Q: What does r²SCAN+rVV10 give for Si2Se in Cmcm?
A: The square root of the a-axis mean-square displacement of Si at 298 K is 0.096 Å, the √⟨u_b²⟩ of Si at 298 K is 0.116 Å, the square root of the c-axis mean-square displacement (MSD) of Si at 298 K is 0.083 Å, the square root of the a-axis mean-square displacement of Se at 298 K is 0.138 Å, the √⟨u_b²⟩ of Se at 298 K is 0.115 Å and the square root of the c-axis mean-square displacement (MSD) of Se at 298 K is 0.086 Å.

Q: What does r²SCAN give for Sr4MnN4 in Pnma, orthorhombic?
A: The net spin moment is 0.00 μB/atom.

Q: What does PBEsol+U give for Zn2InNO2 in Cmc21, orthorhombic?
A: The volume is 12.2 Å³ per atom.

Task: estimate the PET-MAD-S 1.6 (machine-learned potential) result for ZrHfSn in P4/nmm, tetragonal.
Answer: lowest Γ-point phonon frequency excluding acoustic modes (imaginary reported as negative) 80.70 cm-1

Task: estimate the r²SCAN+rVV10 result for Te in Pnnm.
Answer: Te-site Vzz -51.6 ×10²¹ V/m² and EFG asymmetry (Te) 0.35
Measurements on Te (P3121) find a field gradient asymmetry of 0.64 (for Te, at 4.2 K, by Mössbauer spectroscopy, on a single crystal).

Task: estimate the r²SCAN+SOC result for holes in SnP2O7 (tin(IV) pyrophosphate) in P-1, triclinic (remark: The holes are so heavy that they may hop rather than move in bands, which the calculation assumes).
Answer: thermoelectric power (TEP) at 600 K with doping of 1e+18 per cubic centimetre 821 μV/K, thermoelectric power (TEP) at 600 K with doping of 1e+19 per cubic centimetre 623 μV/K, thermoelectric power (TEP) at 600 K with doping of 1e+20 per cubic centimetre 425 μV/K and thermoelectric power (TEP) at 600 K with doping of 1e+21 per cubic centimetre 229 μV/K

Q: What does r²SCAN+U+rVV10 give for Tl6CoCl8 in R-3m, rhombohedral?
A: The Co atomic magnetic moment μ(Co) is 2.70 μ_B.

Task: estimate the HSE06+SOC result for electrons in ZnMo2O7 in P21 (remark: The electrons are so heavy that they may hop rather than move in bands, which the calculation assumes).
Answer: thermoelectric power (TEP) at 900 K with doping of 1e+18 per cubic centimetre -857 μV/K, thermoelectric power (TEP) at 900 K with doping of 1e+19 per cubic centimetre -658 μV/K, thermoelectric power (TEP) at 900 K with doping of 1e+20 per cubic centimetre -460 μV/K and thermoelectric power (TEP) at 900 K with doping of 1e+21 per cubic centimetre -262 μV/K

Q: What does r²SCAN+rVV10 give for RhAuBi6 in R-3, rhombohedral?
A: The bare conduction-electron plasma energy Ep is 4.39 eV, the smallest principal Drude plasma energy ħω_p is 3.68 eV, the ħω of the lowest plasmon is 14.36 eV, the LSPR quality factor −ε′/ε″ (λ = 633 nm) is 0.64, the solar absorptance at zero transmittance is 28 % and the visible light transmittance of a 10 nm film is 18 %.

Q: What does r²SCAN give for CaC2-type lutetium dicarbide?
A: The superconducting gap Δ is 0.51 meV, the spread in the pairing gap Δ is 25 %, the London magnetic penetration depth is 34 nm, the ξ is 280 nm, the electronic specific heat coefficient γ including electron-phonon enhancement is 2.5 mJ/(K² mol of formula units) and the DOS at EF summed over both spin channels is 0.22 per eV per atom.

Task: estimate the r²SCAN result for Sr4Ru3O10 in Cmce.
Answer: shear modulus G 67 GPa

Task: estimate the r²SCAN result for GaAlN2 in P3m1, trigonal.
Answer: phononic thermal conductivity κph parallel to the crystallographic a axis at 300 K from the BTE at the r2SCAN level 213.34 W m⁻¹ K⁻¹, b-axis lattice thermal conductivity at 300 K from the Boltzmann transport equation with r2SCAN 213.34 W m⁻¹ K⁻¹, lattice thermal conductivity κL in the c direction at 300 K from the phonon BTE with the r2SCAN functional 133.08 W m⁻¹ K⁻¹, phonon mean-free-path at a normalised accumulated thermal conductivity of 0.5 at 300 K (Peierls–Boltzmann equation, r²SCAN) 528.3 nm, directionally averaged lattice thermal conductivity κl at 300 K for a monoisotopic composition (Peierls–Boltzmann equation, r2SCAN) 200.04 W m⁻¹ K⁻¹ and Γ_4ph/Γ_total of heat-carrying phonons at 300 K (r2SCAN, BTE) 3.0 %

Q: What does r²SCAN+rVV10 give for BaPtCl4 in I-4m2, tetragonal?
A: The absolute value of eQV_zz/h at the chlorine nucleus is 38.6 MHz and the highest nuclear quadrupole resonance frequency of chlorine is 19.8 MHz.

Task: estimate the r²SCAN result for C15 NbCr2 in Fd-3m, cubic.
Answer: computed band gap Eg 0.00 eV

Q: What does r²SCAN+U give for the (110) face of α-iron(II) sulfate in Cmcm, orthorhombic (terminated by half a layer of Fe over O)?
A: The on-site magnetic moment μ of the outermost Fe atoms is 3.37 μ_B.

Q: What does r²SCAN give for YW2Si2C in P4/mmm, tetragonal?
A: The plasma energy ħω_p is 4.27 eV, the rms band velocity at the Fermi level is 5.41 ×10⁵ m/s, the ρ0λ product is 15.1 ×10⁻¹⁶ Ω m², the plasma frequency along the direction where it is lowest is 3.76 eV, the maximum plasma frequency is 4.50 eV and the ρλ along the most favorable axis is 13.9 ×10⁻¹⁶ Ω m².

Task: estimate the r²SCAN+rVV10 with HSE06 band edges result for substitutional F on the Te site in CdZnTe2 in P3m1, trigonal (lattice site 1a (0 0 0.38), growth environment most favourable for its incorporation).
Answer: E_form (EF at midgap) 1.71 eV

Q: What does r²SCAN give for CsLiZnS2 in I-4m2, tetragonal?
A: The lowest Γ-point phonon frequency excluding acoustic modes (imaginary reported as negative) is 63.58 cm-1, the direction-averaged lattice contribution to the thermal conductivity at 300 K is 2.943 W m⁻¹ K⁻¹, the κL (⊥ c, 300 K) is 3.561 W m⁻¹ K⁻¹, the c-axis κ_lat at 300 K is 1.708 W m⁻¹ K⁻¹ and the isotropic average of the lattice thermal conductivity tensor at 300 K in the absence of isotopic disorder is 2.995 W m⁻¹ K⁻¹.

Task: estimate the optB88-vdW result for LaNiO3 in R-3c (+2.4% uniaxial strain along [1-100]) (remark: doubtful: the differences between the cells may be largely numerical noise or rounding).
Answer: mean density of states in a window of roughly ±0.2 eV centred on EF 0.317 states/eV per atom

Q: What does r²SCAN+U give for Sr2CoInO5 in Cmc21, orthorhombic?
A: The electron DOS effective mass is 19 m_0, the NC (300 K) is 2.1e+21 cm⁻³, the ΔE to next CB (same spin) is 0.00 eV, the effective mass (holes) is 6.3 m_0, the hole density-of-states effective mass is 9.3 m_0 and the effective density of states for holes at T = 300 K is 7.1e+20 cm⁻³.

Q: What does r²SCAN+rVV10 give for I4/mmm WSi2(001) on I4/mmm La2O2Te(101), fit 2?
A: The d_min (film–substrate) is 2.64 Å and the interface dipole Δ is 2.45 eV.

Task: estimate the r²SCAN+rVV10 result for Ba2LaAlSe5 in Cmc21, orthorhombic.
Answer: computed Eg (direct) 2.03 eV

Q: What does r²SCAN+rVV10 give for Ta2NiAl3 in R-3m, rhombohedral?
A: The volume is 14.5 Å³ per atom.

Q: What does r²SCAN give for Zn2Ge2AsP3 in C2, monoclinic?
A: The Kurtz–Perry effective second-harmonic generation coefficient dKP is 86.4 pm/V, the largest nonlinear optical coefficient d with fundamental and second harmonic polarised in the same direction is 123 pm/V and the Miller δ is 0.083 pm/V.

Q: What does HSE06 give for substitutional Ga on the Si site in quartz (silica) in P3221, trigonal (remark: further charges may be stable)?
A: The (−1/0) level relative to the valence band maximum is 1.43 eV and the (−1/0) level's depth below the conduction band minimum is 6.38 eV.

Task: estimate the r²SCAN result for Sr2PtAl3 in P63/mmc, hexagonal.
Answer: plasma energy ħω_p 3.04 eV, rms band velocity at the Fermi level 5.08 ×10⁵ m/s, ρ0λ product 28.4 ×10⁻¹⁶ Ω m², plasma frequency along the direction where it is lowest 2.32 eV, maximum plasma frequency 3.34 eV and ρλ along the most favorable axis 23.8 ×10⁻¹⁶ Ω m²

Q: What does r²SCAN give for Hf6Pd7Al16 in Fm-3m, cubic?
A: The Fermi-level density of states g(EF) in the presence of SOC is 0.23 per eV per atom.

Q: What does HISS give for Ta4Ir in I4/m?
A: The volume is 17.0 Å³ per atom.

Task: estimate the r²SCAN result for Li4Np3VSe8 in R-3m, rhombohedral.
Answer: volume 23.0 Å³ per atom

Task: estimate the SCAN result for Ag4Cd2SnGeS8 in Pm, monoclinic.
Answer: me* 0.14 m_0

Q: What does r²SCAN give for Nb6Mn7 in R-3m, rhombohedral?
A: The lowest Γ-point phonon frequency excluding acoustic modes (imaginary reported as negative) is 70.62 cm-1.

Task: estimate the r²SCAN result for Y3Mg2Al in P-3m1, trigonal.
Answer: shear modulus G 34.2 GPa, Young's modulus 84.0 GPa, ν 0.23, calculated density 3.65 g cm⁻³, modulus of hydrostatic compression 51.5 GPa and universal anisotropy 2.1